* orthorhombic Ba2Au3Ga (space group #25): DFT (r2SCAN) width of the energy range where the principal components of Re ε differ in sign 0.00 eV, average interband ε₂ between 800 and 2500 nm 30
* tetragonal BaAg3Ga (space group #107): PET-OMat-S (machine-learned potential) lowest zone-center optical phonon frequency (negative if imaginary) 29.46 1/cm
* indium(III) nitride (InN), N interstitial (N_i), in equilibrium with the phases into which the crystal would decompose: r2SCAN with HSE06 band edges (remark: further charges may be stable) defect formation energy with EF halfway between the VBM and CBM 2.02 eV
* cubic lithium tetracyanoborate (LiBC4N4) (space group #215): DFT (PBEsol) lowest zone-center optical phonon frequency (negative if imaginary) 72.52 1/cm, ε∞ (isotropic average) 2.187, direction-averaged n(0) 1.479, optical anisotropy Δn (ne − no) 0.000
* B2 PdLi: DFT (r2SCAN) lattice parameter along the a axis 2.960 angstrom, crystallographic density Dx 7.259 g cm⁻³, average nearest-neighbour interatomic distance 2.563 angstrom [experimental value: a = 2.986 Å (diffraction)]
* rhombohedral Fe3Al13 (space group #161): DFT (r2SCAN) unscreened plasma frequency ωp from the r²SCAN functional 2.00 eV, 300 K resistivity of 8-nm-wide square nanowires calculated with the r²SCAN functional 144.5 μΩ-cm, ρph(77 K) from Ziman's formula with r2SCAN 24.48 μΩ-cm, r2SCAN Drude scattering time τ at 300 K 6.6 fs, temperature coefficient of resistivity (TCR) due to electron-phonon scattering at 300 K, calculated with r2SCAN 0.383 % per K, resistivity anisotropy ρ_max/ρ_min (r2SCAN) 2.18
* CdLa2SiO6 (space group R-3): hybrid DFT (HSE06) E_f -2.83 eV per atom
* orthorhombic V3Cr (space group #71): DFT (PBEsol) incompressibility 216 GPa
* K6Mg3As4S13 (space group R3c): hybrid DFT (HSE06) computed electronic band gap 3.20 eV
* cubic Ca48Ge7MoO64 (space group #225): DFT (r2SCAN) (remark: the magnetic order is undecided) largest atomic magnetic moment 1.06 μ_B, volume magnetization μ0M 0.01 T
* triclinic FeAlW2O8 (space group #2): r2SCAN+U energy above hull (E_hull) 74 meV atom⁻¹, crystallographic density Dx 7.69 g cm⁻³
* Ti2CuAl (space group P4/mmm): DFT (r2SCAN) closest Cu–Al contact distance 2.74 angstrom, nearest-neighbour spacing d(Ti–Ti) 2.74 angstrom
* rhombohedral yttrium carbodiimide (Y2(CN2)3) (space group #167), N vacancy (V_N): r2SCAN with HSE06 band edges (2-/3-) CTL above the VBM 5.07 eV, (2-/3-) CTL below the CBM 0.15 eV
* hexagonal LaNi3Sn2 (space group #189): DFT (r2SCAN) E_f -0.45 eV per atom
* monoclinic CuIn2Te4 (space group #12): r2SCAN+rVV10 elastic tensor component C46 0.8 GPa
* KHgSb (space group P63/mmc): hybrid DFT (HSE06) computed Eg (with SOC) 0.24 eV [experimental value: band gap 0.2 eV (roughly, an indirect gap, at 10 K, by angle-resolved photoemission, on a single crystal)]
* tetragonal K2LiRuF6 (space group #139): DFT (r2SCAN) ⟨V_Bader⟩(K) 17.4 Å3, ⟨V_Bader⟩(Li) 3.0 Å3, ⟨V_Bader⟩(Ru) 11.8 Å3, ⟨V_Bader⟩(F) 13.5 Å3
* tetragonal HfPd2Zn (space group #123): DFT (r2SCAN) closest Pd–Zn contact distance 2.73 angstrom, closest Hf–Pd contact distance 2.80 angstrom
* PtCo3Ni (space group R3m): DFT (LDA) density of states within about 0.2 eV of the Fermi energy 1.196 states/eV per atom, spin polarization near EF -69.72 %, largest atomic spin magnetic moment 1.689 μ_B
* hexagonal LaPdP (space group #194): DFT (r2SCAN) La-projected mean phonon frequency 103 1/cm, Pd-projected mean phonon frequency 111 1/cm, P-projected mean phonon frequency 236 1/cm
* orthorhombic PtGeSe (space group #29), Se-site Br (Br_Se), in the growth that favours it most: r2SCAN with HSE06 band edges (remark: further charges may be stable) formation energy in the +1 charge state with the Fermi level at the valence band maximum 0.32 eV, formation energy in the 0 charge state with the Fermi level at the valence band maximum 1.17 eV
* rhombohedral Rb4KCuSb2 (space group #166): r2SCAN+rVV10 closest Cu–Sb contact distance 2.48 angstrom, closest Rb–Cu contact distance 3.61 angstrom, closest Rb–Sb contact distance 3.63 angstrom, closest Rb–K contact distance 3.80 angstrom
* (1 1 1)-oriented tetragonal TiFePt2 surface (space group #139): DFT (r2SCAN) surface energy σ 2.36 J/m^2
* trigonal Rb2NaRhBr6 (space group #164), neutral F in an interstitial position (F_i), 30-atom cell, from the pure elements: DFT (PBEsol) E_f -1.12 eV
* cubic Li6PdH8 (space group #225): hybrid DFT (HSE06) magnitude of the largest Pd magnetic moment within atomic spheres 0.57 μ_B
* 3C-silicon carbide (space group #216), Si-site Al (Al_Si): a hydrogen-like model (on r2SCAN's band mass) (remark: a hydrogen-like estimate) acceptor CTL w.r.t. VBM 0.18 eV, depth ΔE of the deepest defect level from the closer of Ec and Ev 0.18 eV
* rhombohedral Ca3BiP (space group #167): hybrid DFT (HSE06) computed electronic band gap 1.08 eV
* C13H14FeO5 (space group P-1): r2SCAN+rVV10 shifted to the HSE06 gap n (λ = 589 nm, E at 22° to a) 1.73, 589 nm refractive index for polarization 37° off the c-axis 1.76, 589 nm refractive index for polarization 55° off the c-axis 1.84
* CdZnO2 (space group Pna21), interstitial Zn: hybrid DFT (HSE06) (remark: further charges may be stable) (2+/1+) CTL above the VBM 1.53 eV, (2+/1+) CTL below the CBM 0.07 eV, (1+/0) CTL above the VBM 1.58 eV, (1+/0) CTL below the CBM 0.02 eV
* monoclinic Na5TlSn3 (space group #14): r2SCAN shifted to the HSE06 gap refractive index in the long-wavelength limit 4.27, ion-clamped dielectric constant 18.2, 589 nm refractive index 3.75, long-wavelength birefringence 0.370, birefringence Δn at 589 nm 0.720, photon energy hν at the 1 per micron onset of direct absorption 0.72 eV
* chalcopyrite copper gallium telluride, Te interstitial (Te_i): DD-RSH-CAM (1+/0) CTL above the VBM 0.19 eV, (1+/0) CTL below the CBM 1.55 eV, (0/1-) CTL above the VBM 1.40 eV, (0/1-) CTL below the CBM 0.34 eV, (1-/2-) CTL above the VBM 1.57 eV, (1-/2-) CTL below the CBM 0.17 eV
* rhombohedral CuAuO2 (space group #166): DFT (r2SCAN) elastic tensor component C11 212 GPa, elastic tensor component C12 114 GPa, elastic tensor component C13 128 GPa, elastic tensor component C33 488 GPa, elastic tensor component C44 32.3 GPa, elastic tensor component C14 1.6 GPa